Calculated properties

SrZrSi in P2/m by r²SCAN -> average volume per atom 28.8 Å^3/atom
La₂Pt₄InSb₃ in P-4m2 by r²SCAN -> average volume per atom 22.7 Å^3/atom
Y₄PSe₂S in P2/m by r²SCAN -> average volume per atom 23.0 Å^3/atom
AlSnF5 in Immm by r²SCAN -> average volume per atom 14.8 Å^3/atom
Mg2HfO4 in C2/m, -1.5% biaxial strain in the (100) plane by SevenNet-l3i5 (machine-learned potential) -> average volume per atom 12.9 Å^3/atom
Y₂Co₃Ge₅ in Ibam by r²SCAN -> average volume per atom 16.1 Å^3/atom
KHO in P2₁ by SevenNet-0 (machine-learned potential) -> average volume per atom 14.3 Å^3/atom; vs experimental value: KHO (P21/c): volume 14.04 Å³/atom (diffraction)
Ti2NbV in Imm2 by r²SCAN -> average volume per atom 16.9 Å^3/atom
TiPN3 in C2/c by r²SCAN -> average volume per atom 9.8 Å^3/atom
C₁₂H₈O₄ in P-1 by r2SCAN+rVV10 -> average volume per atom 9.1 Å^3/atom; vs experimental value: volume 9.79 Å³/atom (diffraction)
V₆MnCo in Cmmm, at 10 GPa by MACE-MPA-0 (machine-learned potential) -> average volume per atom 12.1 Å^3/atom
rhombohedral GeTe, -0.5% uniaxial strain along [1-100] by MACE-MPA-0 (machine-learned potential) -> average volume per atom 28.6 Å^3/atom; vs experimental value: unstrained GeTe (Fm-3m): volume 26.81 Å³/atom (diffraction)
cubic Dy₂O₃ by HSE -> average volume per atom 14.9 Å^3/atom; vs experimental value: volume 15.01 Å³/atom (diffraction)
C₁₆H₁₁ClO in P1, +0.75% uniaxial strain along [010] by r2SCAN+rVV10 -> average volume per atom 9.8 Å^3/atom; vs experimental value: unstrained C16H11ClO (P1): volume 10.22 Å³/atom (100 K, diffraction)
Hf4NiGaN2 in P-6m2 by PET-OMat-S (machine-learned potential) -> average volume per atom 15.0 Å^3/atom
NaAlSnO4 in I-4 by LDA -> average volume per atom 15.0 Å^3/atom
Li₄PbPdO₆ in C2 by r²SCAN -> average volume per atom 10.0 Å^3/atom
Cs₂PbPuO₆ in C2/m by r²SCAN -> average volume per atom 17.7 Å^3/atom
Hf₂Si in I4/mcm, -3% uniaxial strain along [100] by r²SCAN -> average volume per atom 18.2 Å^3/atom
Ti₂W₃C₅ in Amm2 by r2SCAN+D3(BJ) -> average volume per atom 10.4 Å^3/atom
Pb2YAlS5 in Cmc21 by r²SCAN -> average volume per atom 24.4 Å^3/atom
Ba₂SmInTe₅ in Cmc2₁ by r2SCAN+rVV10 -> average volume per atom 36.6 Å^3/atom; vs experimental value: volume 35.76 Å³/atom (153 K, diffraction)
Ni₂GeSi in Pmc2₁ by r²SCAN -> average volume per atom 12.6 Å^3/atom
Y₂CoAuO₆ in R-3 by PET-OMat-S (machine-learned potential) -> average volume per atom 12.2 Å^3/atom
Na₂Ta₂Se₃S in P3m1, -2% biaxial strain in the (0001) plane by r²SCAN -> average volume per atom 19.0 Å^3/atom
Zr₂Sn₃S₇Se₃ in P3m1 by HSE06+D3(BJ) -> average volume per atom 22.3 Å^3/atom
TiRuRhIr in Pmmm by r²SCAN -> average volume per atom 14.1 Å^3/atom
Y₃Sc₃AsTe₅ in Cm by r2SCAN+rVV10 -> average volume per atom 26.5 Å^3/atom
TiAg in Pmma by MACE-MPA-0 (machine-learned potential) -> average volume per atom 17.3 Å^3/atom; vs experimental value: TiAg (P4/mmm): volume 17.17 Å³/atom (diffraction)
LaFeIrSn₂ in I-4m2 by MACE-MPA-0 (machine-learned potential) (remark: not the ground state) -> average volume per atom 21.9 Å^3/atom
InGaAl₅P₇ in R3m, -1% biaxial strain in the (0001) plane by HSE -> average volume per atom 20.9 Å^3/atom
KHg(SCN)3 in P21/m by r²SCAN -> average volume per atom 21.0 Å^3/atom; vs experimental value: volume 20.79 Å³/atom (293 K, diffraction)